DFT results

## C₂N₃TaTi₄ (space group R3̄m, no. 166)
r²SCAN results
volume: 10.0 Å³ per atom

## wurtzite zinc sulfide (space group P6₃mc, no. 186), biaxially strained by +2.25% in the (0001) plane
r²SCAN results
volume: 20.2 Å³ per atom
measured: unstrained ZnS (P63mc): volume 19.81 Å³/atom (diffraction)

## K₆Po₂Te (space group I4/mmm, no. 139)
r2SCAN+rVV10 results
volume: 46.6 Å³ per atom

## NaBeAsO4 (space group R-3m)
r2SCAN+rVV10 results
volume: 12.5 Å³ per atom

## CHfN₂Ti₂ (space group P3m1, no. 156)
PBEsol results
volume: 10.3 Å³ per atom

## ScAlIn2 (space group P4/mmm)
PET-OMAD-S (machine-learned potential) results
volume: 20.3 Å³ per atom

## AlB2-type tantalum diboride, -3.6% uniaxial strain parallel to [112̄0]
r²SCAN results
volume: 9.0 Å³ per atom
measured: unstrained TaB2 (P6/mmm): volume 8.81 Å³/atom (diffraction)

## beta-cristobalite-type germanium dioxide (space group I4̄2d, no. 122)
PBEsol results
volume: 16.1 Å³ per atom
measured: GeO2 (P42/mnm): volume 9.26 Å³/atom (diffraction)

## beta-Y2Si2O7 (space group C2/m)
r²SCAN results
volume: 13.0 Å³ per atom
measured: volume 12.91 Å³/atom (100 K, diffraction)

## CdHg3S4 (space group Cm)
PBE results
volume: 26.9 Å³ per atom

## zinc-blende CdTe (space group F-43m), -1% biaxial strain in the (110) plane
PBEsol results
volume: 34.0 Å³ per atom
measured: unstrained CdTe (F-43m): volume 34.01 Å³/atom (diffraction)

## cubic barium zirconate (space group Pm3̄m, no. 221), -0.8% uniaxial strain parallel to [110]
r²SCAN results
volume: 14.9 Å³ per atom
measured: unstrained BaZrO3 (Pm-3m): volume 14.73 Å³/atom (diffraction)

## AlAsCW (space group P3m1, no. 156)
LAK results
volume: 16.4 Å³ per atom

## CNRuTi (space group P3m1, no. 156)
PBEsol results
volume: 9.8 Å³ per atom

## ZnTe (space group F-43m), +1% biaxial strain in the (001) plane
LAK results
volume: 30.4 Å³ per atom
measured: unstrained ZnTe (F-43m): volume 28.08 Å³/atom (diffraction)

## CuGa3S5 (space group C2)
r²SCAN results
volume: 20.4 Å³ per atom

## CrFe₄Si₂Ti (space group I4₁/amd, no. 141)
PBE results
volume: 11.2 Å³ per atom

## CsSeTl (space group C2/m, no. 12)
r2SCAN+rVV10 results
volume: 37.0 Å³ per atom

## AgCuGa₂Se₄ (space group I4̄, no. 82)
r²SCAN results
volume: 23.3 Å³ per atom

## cubic BaTiO3 (space group Pm-3m)
HSE06 results
volume: 12.6 Å³ per atom
measured: volume 12.89 Å³/atom (diffraction)

## CeCs₂I₆ (space group Fm3̄m, no. 225)
PBE results
volume: 50.8 Å³ per atom

## barium nickelate (BaNiO₃) (space group Pnma, no. 62), without spin polarization
PBE results
volume: 13.8 Å³ per atom
measured: BaNiO3 (P63mc): volume 13.20 Å³/atom (diffraction)

## platinum(II) sulfide (PtS) (space group P4₂/mmc, no. 131), -0.75% uniaxial strain parallel to [001]
revTPSS results
volume: 18.6 Å³ per atom
measured: unstrained PtS (P42/mmc): volume 18.36 Å³/atom (diffraction)

## ClO₂Pa (space group Cmcm, no. 63), without spin polarization
r2SCAN+rVV10 results
volume: 19.5 Å³ per atom